DFT results

With r2SCAN, we obtain for PbInBr3 (R3c) a mass density of 4.83 g cm⁻³ and an E$_{coh}$ per atom of 2.76 eV/atom.

With r2SCAN, we obtain for Cs2PtTe2 (Immm) a mass density of 6.14 g cm⁻³, an E$_{compound}$ − E$_{competing}$ phases of -41 meV per atom and an E$_{coh}$ per atom of 3.31 eV/atom.

Measurements on unstrained Ga2Y (P6/mmm) find a volume of 21.10 Å³/atom (diffraction). With PBEsol, we obtain for hexagonal Ga$_2$Y (No. 191) (-0.75% biaxial strain in the (11-20) plane) a volume per atom of 20.0 Å^3/atom.

Calculations on monoclinic SrGeBr$_4$ (No. 10) with HSE06 yield a theoretical band gap of 3.39 eV.

With r2SCAN, we obtain for cubic CoTaSb (No. 216) a mass density of 11.54 g cm⁻³, an E$_{coh}$ per atom of 5.16 eV/atom and a DOS at E$_F$ of 0.95 per eV per atom.

Calculations on monoclinic FeTl$_2$O$_5$ (No. 15) with r2SCAN+U yield a largest site-resolved magnetic moment of 3.31 Bohr magnetons, a μ_0M_s of 0.00 T and an energy advantage of parallel spin alignment over the best alternative arrangement of -9 meV per magnetic atom.

Calculations on trigonal AlBAs$_2$ (No. 156) with PET-OMAD-S (machine-learned potential) yield a lattice thermal conductivity (κ$_{xx}$ + κ$_{yy}$ + κ$_{zz}$)/3 at room temperature of 47.89 W/m-K, a κ$_L$ perpendicular to c at room temperature of 52.74 W/m-K, a κ$_L$,c(300 K) of 38.17 W/m-K and an average lattice thermal conductivity of the isotopically pure crystal at room temperature of 48.31 W/m-K.

Calculations on L12 ZrRh3 (Pm-3m) with r2SCAN yield a degree of current spin polarization (negative when minority-spin dominated) of 0.0 %, a smallest principal value of the plasma frequency tensor of 6.07 eV, a free-carrier plasma frequency along the direction where it is highest of 6.07 eV, a resistivity–MFP product of 7.4 10⁻¹⁶ Ω m², a ρ$_{0λ}$ along the optimal transport axis of 7.4 10⁻¹⁶ Ω m² and a resistivity scaling figure of merit ρ$_0$ × λ (worst axis) of 7.4 10⁻¹⁶ Ω m².

Experiment gives Fe2ZnO4 (spinel, Fd-3m) an ordered moment of 4 μB (for Fe, extrapolated to 0 K) and a saturation magnetisation of 0.088 T (film, nanostructure, sputtered, annealed 500 C in air, nanocrystalline, residual cation disorder, field in plane). Calculations on rhombohedral Fe$_2$ZnO$_4$ (No. 160) with r2SCAN yield a largest site-resolved magnetic moment of 3.86 Bohr magnetons, a μ_0M_s of 0.79 T and an energy advantage of parallel spin alignment over the best alternative arrangement of -191 meV per magnetic atom.

With HSE06@PBE, we obtain for GaAl2PAs2 (P3m1) a theoretical band gap of 1.93 eV.

Calculations on tetragonal Sc$_2$PC$_2$ (No. 139) (on the lattice of Sc2BC2) with AM05 yield a density of states within about 0.2 eV of the Fermi energy of 0.304 states/eV per atom.

Calculations on rhombohedral WPo$_3$O$_9$ (No. 148) with r2SCAN+rVV10 yield a mass density of 8.99 g cm⁻³, an E$_{compound}$ − E$_{competing}$ phases of 39 meV per atom and an E$_{coh}$ per atom of 4.66 eV/atom.